Calculated properties

formula & symmetry & case & theory & result & expt. \\
\hline
Rb5As2I2 & Cmce & - & r2SCAN+rVV10 & energy above the hull (EAH) 14 meV/atom; cohesive energy (E_coh) 2.51 eV atom⁻¹; electronic density of states at the Fermi level N(E_F) 0.63 per eV per atom; bare linear specific-heat coefficient γ_b 13.23 mJ/(mol K²); ρ 3.75 g cm⁻³; formation energy E_f calculated with spin–orbit coupling (SOC) -1.036 eV atom⁻¹ & - \\
TaTiZr4N6 & Amm2 & -1% (100) biaxial strain & PBEsol+DMFT & linear specific heat coefficient γ 10.16 mJ/(mol K²) & - \\
(10-10)-oriented Mn3BaAs3 surface & P6_3/m & 15.0 Å thick layer & PBEsol+DMFT & linear specific heat coefficient γ 51.394 mJ/(mol K²) & - \\
FeSn2(BO3)2 & C2/m & - & r2SCAN+U+rVV10 & vibrational entropy at 50 K 25 J/(mol K); vibrational entropy at 100 K 69 J/(mol K); vibrational entropy at 200 K 154 J/(mol K); vibrational entropy at 298 K 222 J/(mol K); vibrational entropy at 600 K 373 J/(mol K); vibrational entropy at 1000 K 500 J/(mol K) & - \\
cooperite (platinous sulfide) (PtS) & - & - & PET-OMAD-S (machine-learned potential) & frequency of the lowest Γ-point optical mode (negative values denote imaginary frequencies) 105.7 cm⁻¹; coefficient of linear expansion at 300 K averaged over the three principal axes 7.191 10⁻⁶/K; CTE perpendicular to c at 300 K 6.110 10⁻⁶/K; α_c at 300 K 9.352 10⁻⁶/K; Grüneisen coefficient at a temperature of 300 K 1.338; C_P(T = 300 K) 44.00 J/(mol K) & heat capacity 43.4 J/(mol K) (cooperite (B17), 298 K) \\
Tl3U3NpS8 & R-3m & - & r2SCAN+rVV10 & energy above the hull (EAH) 53 meV/atom; cohesive energy (E_coh) 5.10 eV atom⁻¹; electronic density of states at the Fermi level N(E_F) 0.23 per eV per atom; bare linear specific-heat coefficient γ_b 8.1 mJ/(mol K²); ρ 7.10 g cm⁻³; formation energy E_f calculated with spin–orbit coupling (SOC) -1.399 eV atom⁻¹ & - \\
Al11Ni12Si & P-3m1 & - & r2SCAN+DMFT at 600 K with a fixed double counting & smaller of the magnetic-ion shares of the valence and conduction band edge states in DMFT, taken as 0 when no gap exists or a wide band sets it 0.00 %; electronic heat capacity coefficient by DMFT 24 mJ/(mol K²) & - \\
Cu5Zn8 (Cu → Ni substitution at 5 of 10 Cu sites) & - & - & r²SCAN & volume change on formation from the elements -4.28 %; enthalpy of formation -0.168 eV/atom; energy with respect to the most stable combination of other phases 0.0064 eV/atom & - \\
InPt2Ba6 & C2/m & - & r²SCAN & energy above the hull (EAH) 51 meV/atom; cohesive energy (E_coh) 3.46 eV atom⁻¹; electronic density of states at the Fermi level N(E_F) 0.72 per eV per atom; bare linear specific-heat coefficient γ_b 15.39 mJ/(mol K²); ρ 6.20 g cm⁻³; formation energy E_f calculated with spin–orbit coupling (SOC) -0.554 eV atom⁻¹ & - \\
nickel diselenide (NiSe2) & Pnma & double counting: fixed, bands: r2scan, kelvin: 600 & r2SCAN+DMFT at 600 K with a fixed double counting, paramagnetic & paramagnetic DMFT band gap 0.0 eV; DMFT mass renormalization 1.33; Sommerfeld constant per formula unit calculated within DMFT 4.9 mJ/(mol K²); largest screened local moment along one axis from paramagnetic DMFT 0.22 μB; maximum DMFT instantaneous local moment √⟨m_z²⟩ 1.10 μB & NiSe2 (Pa-3): Sommerfeld coefficient 8.49 mJ/(mol K²) (by heat capacity) \\
dicopper tin trisulfide (Cu2SnS3) & Cmc2_1 & - & r²SCAN & energy above the hull (EAH) 30 meV/atom; cohesive energy (E_coh) 3.73 eV atom⁻¹; electronic density of states at the Fermi level N(E_F) 0.003 per eV per atom; bare linear specific-heat coefficient γ_b 0.048 mJ/(mol K²); ρ 4.73 g cm⁻³; formation energy E_f calculated with spin–orbit coupling (SOC) -0.409 eV atom⁻¹ & Cu2SnS3 (Cc): formation enthalpy -264 kJ/mol, or -0.456 eV per atom (from its formation enthalpy from sulphides); Cu2SnS3 (cubic, F-43m): density 4.68 g/cm³ (experimental, not X-ray) \\
Fe3Co5Ca4Sr4O24 & P1 & - & r2SCAN+U & energy above the hull (EAH) 73 meV/atom; electronic density of states at the Fermi level N(E_F) 0.10 per eV per atom; bare linear specific-heat coefficient γ_b 9.6 mJ/(mol K²); ρ 5.09 g cm⁻³ & - \\